Computed values

Formula & Symmetry & System & Method & Remark & Result & experimental value \\
\hline
Na₂IrF₆ (sodium hexafluoroiridate(IV)) & P3̄1m, #162 & pressurized to 2.5 GPa & HSE & - & maximum site-projected spin moment 0.629 μ_B & - \\
AlFeCo₂ & P4/mmm, #123 & - & r²SCAN & - & plasma frequency 4.58 eV; square root of the mean-square Fermi velocity 6.74 ×10⁵ m/s; ρ0 × λ 16.6 ×10⁻¹⁶ Ω m²; minimum unscreened plasma frequency 4.54 eV; ħω_p (max) 4.66 eV; resistivity–mean free path product along the best axis 16.5 ×10⁻¹⁶ Ω m² & - \\
Al₅Se₈ & - & (001) surface slab, ca. 10 Å thick, outermost selenium exchanged for sulfur & GGA-PBEsol & - & mean nearest-neighbour (NN) spacing 2.422 Å; distance between the outermost atomic planes 7.894 Å; shortest interatomic distance between a substituted site and the remainder of the film 2.364 Å & - \\
SnHPO₃ (tin(II) phosphite) & Cc, #9 & - & r²SCAN and r²SCAN+rVV10 & signs depend on the cell's orientation & r53^el 0.53 pm/V; r33^el -0.55 pm/V; r51^el 0.36 pm/V; r31^el 0.57 pm/V; r11^el -0.66 pm/V; r13^el 0.39 pm/V & - \\
NpTl₂RbF₈ & I4̄m2, #119 & - & r²SCAN+U & - & energy above the convex hull 69 meV per atom; D_calc 6.44 g/cc & - \\
YLuO₃ & C2, #5 & - & r²SCAN & - & k²_max (thickness-shear mode) 0.0 %; maximum clamped-film piezoelectric constant e31,f 0.04 C/m2; max. energy harvesting FoM 0.01 GPa & - \\
Cr₅WV₄ & P4/mmm, #123 & - & r²SCAN & - & PDOS(EF) of vanadium 3d orbitals per eV per atom of V 0.81; PDOS(EF) of tungsten 5d orbitals per eV per atom of W 0.21; PDOS(EF) of chromium 3d orbitals per eV per atom of Cr 0.65 & - \\
3R-zirconium dichloride & - & positive charge carriers (holes) & r²SCAN with spin–orbit coupling & The undoped crystal's own electrons and holes change the coefficient by 10 μV/K or more up to 10¹⁸ per cm³ at 900 K, and the second set's often at heavier doping and lower temperature too. Those values hang on the gap, and on giving electrons and holes the same relaxation time. r2SCAN usually makes a gap too narrow. HSE06 gives these bands a gap of 1.36 eV & maximum power factor divided by relaxation time at 300 K 16 ×10¹⁰ W/(m K² s); maximum power factor divided by relaxation time at 600 K 32 ×10¹⁰ W/(m K² s); maximum power factor divided by relaxation time at 900 K 47 ×10¹⁰ W/(m K² s) & - \\
antiperovskite SnCa₃O & - & point defect Hᵢ & r²SCAN with HSE06 band edges & - & (+/0) charge transition level above the VBM 0.24 eV; (+/0) charge transition level below the CBM 0.12 eV; (0/-) charge transition level above the VBM 0.28 eV; (0/-) charge transition level below the CBM 0.09 eV & - \\
Ga₂AuAgTe₄ & I4̄, #82 & - & HSE & - & computed electronic band gap 0.75 eV & - \\
Ga₄Sb₂O₉ & Pbam, #55 & - & r²SCAN shifted to the HSE06 gap & - & static index of refraction (electronic only) 1.98; ion-clamped dielectric constant 3.92; optical constant n at 589 nm 2.03; birefringence in the long-wavelength limit 0.031; birefringence at 589 nm 0.038; Abbe number Vd 29 & - \\
AlK₂CsAs₂ & Ibam, #72 & - & HSE & - & computed electronic band gap 1.14 eV & - \\
Cu₃NiLa₄ & Pmm2, #25 & - & r²SCAN & - & D_calc 6.84 g/cc & - \\
RePr₃O₈ & P2₁/c, #14 & - & r²SCAN & - & cell volume per atom 13.7 Å3/atom & volume 13.35 Å³/atom (diffraction) \\
AgF (silver fluoride) & Pm3̄m, #221 & conduction electrons & r²SCAN with spin–orbit coupling & The undoped crystal's own electrons and holes change the coefficient by 10 μV/K or more up to 10¹⁹ per cm³ at 300 K, up to 10²⁰ at 600 K and up to 10²⁰ at 900 K, and the second set's often at heavier doping and lower temperature too. Those values hang on the overlap, and on giving electrons and holes the same relaxation time. r2SCAN can close a real gap. HSE06 gives these bands a gap of 1.18 eV & Seebeck coefficient at 600 K and a carrier concentration of 1e+18 cm⁻³ -34 μV/K; Seebeck coefficient at 600 K and a carrier concentration of 1e+19 cm⁻³ -37 μV/K; Seebeck coefficient at 600 K and a carrier concentration of 1e+20 cm⁻³ -55 μV/K & - \\
Co₇V & P6̄m2, #187 & - & r²SCAN & - & DOS at EF 0.81 per eV per atom & - \\
Ir₄TiSc₃ & P4/mmm, #123 & - & r²SCAN & - & ε″ (interband, 3 eV) 15; ε″ (interband, 5 eV) 16 & - \\
LaAgAuSi2 & I-4m2 & - & r²SCAN & - & ε″ (interband, 0.5 eV) 5.3; ε″ (interband, 0.75 eV) 26; ε″ (interband, 1 eV) 34; ε″ (interband, 1.25 eV) 22; ε″ (interband, 1.5 eV) 16; ε″ (interband, 2 eV) 16 & - \\
calcite-type FeBO3 & R-3c & B 1s core level, reference: ZrB2, in space group 191 & r²SCAN & - & core-electron binding energy (CEBE) measured from the VB top 189.05 eV; ΔBE 1.15 eV; initial-state core-level shift -1.06 eV; relaxation contribution to the binding energy shift 2.21 eV & - \\
Sn₂Mg₂Y & Cmcm, #63 & - & r²SCAN & - & ε″ (interband, 0.5 eV) 81; ε″ (interband, 0.75 eV) 47; ε″ (interband, 1 eV) 36; ε″ (interband, 1.25 eV) 28; ε″ (interband, 1.5 eV) 33; ε″ (interband, 2 eV) 26 & - \\
Fe₂BaC₂ & I4/mmm, #139 & - & revTPSS & - & density of states within about 0.2 eV of the Fermi energy 0.674 states/eV per atom & - \\
SnPd₆Ta & P4/mmm, #123 & - & r²SCAN & metallic, and in good metals electrons carry most of the heat & B/G 2.51; longitudinal acoustic velocity 4.81 km/s; sound velocity vT (shear mode) 2.45 km/s; Debye sound velocity vD 2.75 km/s; θD 327 K; theoretical minimum κL 0.86 W/mK & - \\
RuAsSe & P2₁, #4 & point defect Vac_As, 2a (0.35, 0.63, 0.38) & r²SCAN with HSE06 band edges & - & zero-phonon transition energy for hole capture by the q = -1 defect 0.91 eV; lattice relaxation energy for hole capture by the -1 charge state 0.06 eV; luminescence band maximum for radiative capture of a hole by the defect with charge -1 0.85 eV; 300 K emission peak width (FWHM) for capture of a VBM hole by the -1 charge state 0.13 eV & - \\
Ba₃MnNb₂O₉ (barium manganese niobate) & P3̄m1, #164 & - & r²SCAN+U & - & Bader partial charge averaged over Ba sites 1.60 e; Bader partial charge averaged over Mn sites 1.56 e; Bader partial charge averaged over Nb sites 2.81 e; Bader partial charge averaged over O sites -1.33 e & - \\
FeMn₂Ge₅ & P4̄n2, #118 & - & HSE & - & computed electronic band gap 0.00 eV & - \\
RhRuBaAs₂ & I4̄m2, #119 & - & r²SCAN & - & Bader partial charge averaged over Ba sites 1.34 e; Bader partial charge averaged over Ru sites -0.12 e; Bader partial charge averaged over Rh sites -0.32 e; Bader partial charge averaged over As sites -0.45 e & - \\
Mg₃La₂Ca & P4/mmm, #123 & - & r²SCAN & - & PDOS(EF) of calcium 3d orbitals per eV per atom of Ca 0.62; PDOS(EF) of lanthanum 5d orbitals per eV per atom of La 1.13; PDOS(EF) of lanthanum 4f orbitals per eV per atom of La 0.11 & - \\
B20 iron monosilicide & - & - & r²SCAN & - & K0 197 GPa & bulk modulus 168.9 GPa (ultrasonic interferometry with synchrotron X-rays) \\
Sb₂Se₃ (antimony selenide) & C2/m, #12 & (201)-oriented surface, top layer Se, then Se and Sb, from the bulk band edges & HSE & - & surface electron affinity (EA) 4.56 eV & Sb2Se3 (Pnma): surface electron affinity 4.15 eV \\
SbNO & Cc, #9 & (001) biaxial strain, ε = -0.5% & rev-vdW-DF2 & doubtful: it relaxed to a cell whose proportions differ from the given one's by over 8% & lowest optical-branch frequency at the BZ center (negative for an imaginary mode) 167.7 cm⁻¹ & - \\
MnCrNbTi & F4̄3m, #216 & - & r²SCAN & - & cell volume per atom 14.3 Å3/atom & - \\
HfSc₅N₄ & C2/m, #12 & point defect Clᵢ & r²SCAN & - & binding energy (BE) of one additional Cl atom 2.20 eV; relaxation volume of one Cl interstitial 10.7 Å^3; M_tot(host cell + one Cl atom) − M_tot(host cell) 0.00 μ_B & - \\